Simulation summary

With r2SCAN+rVV10, we obtain for hexagonal K$_6$NaAuSe$_3$ in #186 a mean atomic volume of 31.9 A^3/atom.
With r2SCAN, we obtain for Rh3Ga2Ge5 in I-43m a net magnetization of 0.00 Bohr magnetons per atom.
Calculations on cubic Tl$_7$Se$_8$ in #225 with linear response in r2SCAN yield a λ of 0.99.
With optB88-vdW, we obtain for cubic perovskite CsHgF$_3$ (remark: doubtful) a hole effective mass m$_h$* harmonically averaged over directions of 0.858 mₑ.
With r2SCAN, we obtain for trigonal Pb$_2$Fe$_5$O$_9$ in #164 a mean atomic volume of 14.1 A^3/atom.
Calculations on tetragonal Ba$_2$CrPaO$_6$ in #127 (compare: structure) with PBE yield a V$_{atom}$ (PBE) of 14.91 A^3/atom, an energy of formation calculated with the PBE functional of -2.925 eV per atom and a PBE maximum on-site magnetic moment of 2.37 μ_B.
With HSEsol, we obtain for tetragonal cadmium indium selenide (CdIn$_2$Se$_4$) in #111 a calculated lowest direct bandgap of 1.76 eV, a ρ$_{calc}$ of 5.54 g/cc and an energy relative to the most stable decomposition products of -22 meV per atom. In the lab, CdIn2Se4 (P-42m) shows a smallest direct gap of 1.72 eV (pseudocubic, 300 K, optical) and a density of 5.54 g/cm³ (direct experimental density, not x-ray).
Calculations on orthorhombic NaLi$_2$TaO$_4$ in #31 with HSE06 yield a calculated lowest direct bandgap of 6.53 eV.
With r2SCAN+rVV10, we obtain for orthorhombic CsC$_6$(N$_3$) in #63 a ρ$_{calc}$ of 2.87 g/cc, an energy relative to the most stable decomposition products of 104 meV per atom, a cohesive energy E$_c$ of 6.21 eV per atom and a density of states at the Fermi level of 0.00 per eV per atom.
With strained cells' levels (r2SCAN, without spin-orbit coupling), we obtain for monoclinic ZnGa$_2$P$_4$ in #4 (temperature: 300, bands: hse06, carriers: holes, doping: 19) a hole deformation potential Ξ$_h$ of 2.0 eV.
Calculations on hexagonal Li$_6$TeS$_2$ in #189 with HSEsol yield a net magnetization of 0.00 Bohr magnetons per atom.
With r2SCAN, we obtain for trigonal NbPb$_8$Se in #156 a net magnetization of 0.00 Bohr magnetons per atom.
With r2SCAN+rVV10, we obtain for cubic Ba$_3$AsI$_3$ in #198 a net magnetization of 0.00 Bohr magnetons per atom.
With GW (G0W0 from PBEsol), we obtain for wurtzite aluminum nitride in #186 (pressure: 1.5 GPa) a calculated E$_g$ of 5.84 eV. In the lab, AlN (hexagonal, P63mc) at ambient pressure shows a band gap of 6.28 eV (0 K).
Calculations on trigonal TaTiMo in #156 (constrained to the TaWMo lattice) with PBEsol yield a c-axis resistivity–mean free path product of 6.477 10⁻¹⁶ Ω m².
With r2SCAN+rVV10 with independent particles and r2SCAN+rVV10's gap, where absorption reaches 1 per μm, we obtain for tetragonal ZnInGaTe$_4$ in #82 (remark: by direct transitions alone, 0.24 eV above the indirect gap) a threshold energy hν for an absorption coefficient of 1 per micron of 1.24 eV.
Calculations on CsCl-type cesium bromide with HSEsol yield a net magnetization of 0.00 Bohr magnetons per atom.
Calculations on cubic PdAuCu$_6$ in #225 with r2SCAN (remark: doubtful: it includes the strain energy of another functional's geometry) yield a formation energy from the elements of -0.08 eV per atom.
Calculations on tetragonal ordered Zn$_{0.5}$Hg$_{0.5}$S in #115 with GLLB-SC yield a calculated E$_g$ of 1.47 eV.
Calculations on V2C in P-3m1 with PBE (remark: doubtful) yield a ⟨v$_F$⟩ of 1.959 10⁵ m/s.
With r2SCAN+U, we obtain for K2FeBr4 in P-1 a ρ$_{calc}$ of 3.15 g/cc and an energy relative to the most stable decomposition products of 10 meV per atom.
With r2SCAN, we obtain for orthorhombic HfTa$_2$B$_7$ in #47 (spin-restricted) a mean atomic volume of 9.3 A^3/atom.
With r2SCAN, we obtain for RbAg3HgS2 in P-3m1 a formation energy from the elements of -0.39 eV per atom.
Calculations on LiRu2Si in Fm-3m with r2SCAN yield a net magnetization of 0.00 Bohr magnetons per atom.
Calculations on thortveitite-type zinc diphosphate with HSE06 yield a calculated lowest direct bandgap of 6.46 eV and a ρ$_{calc}$ of 4.23 g/cc. Measurements on Zn2P2O7 (α, C2/c) find a density of 4.1 g/cm³ (directly measured density).
Calculations on MnP-type nickel monosilicide in #62 with r2SCAN yield a calculated E$_g$ of 0.00 eV. In the lab, it shows a band gap of 0 eV (metallic, no gap).
With derived from G0W0 from r2SCAN, we obtain for tetragonal NaMgSb in #129 a calculated G0W0 bandgap mismatch relative to a target of 2.3 eV of 0.25 eV.
Calculations on rock-salt SrS in Fm-3m (+2.4% uniaxial strain along [111]) with LDA yield a mean atomic volume of 26.0 A^3/atom. As measured, unstrained SrS (Fm-3m) has a volume of 27.27 Å³/atom (diffraction).
With vdW-DF3-opt2, we obtain for AgCd2NbF6 in R-3 (no spin) a ρ$_{calc}$ of 5.76 g/cc and a density of states at the Fermi level of 0.09 per eV per atom.
With PBEsol, we obtain for hexagonal LiMgIn in #194 a formation energy from the elements of -0.22 eV per atom.
Calculations on CrB-type nickel monoboride with r2SCAN yield a density of states N(E) averaged over approximately E$_F$ ± 0.2 eV of 0.268 states/eV per atom, a ⟨v$_F$⟩ of 4.806 10⁵ m/s, a direction-averaged Drude plasma frequency of 5.066 eV and an orientationally averaged ρλ figure of merit of 10.99 10⁻¹⁶ Ω m².
Calculations on zinc-blende gallium(III) phosphide in #216 ((001) in-plane biaxial strain of -1.5%) with PBEsol yield a mean atomic volume of 19.7 A^3/atom. When unstrained GaP (F-43m) is measured, the volume is 20.24 Å³/atom (diffraction).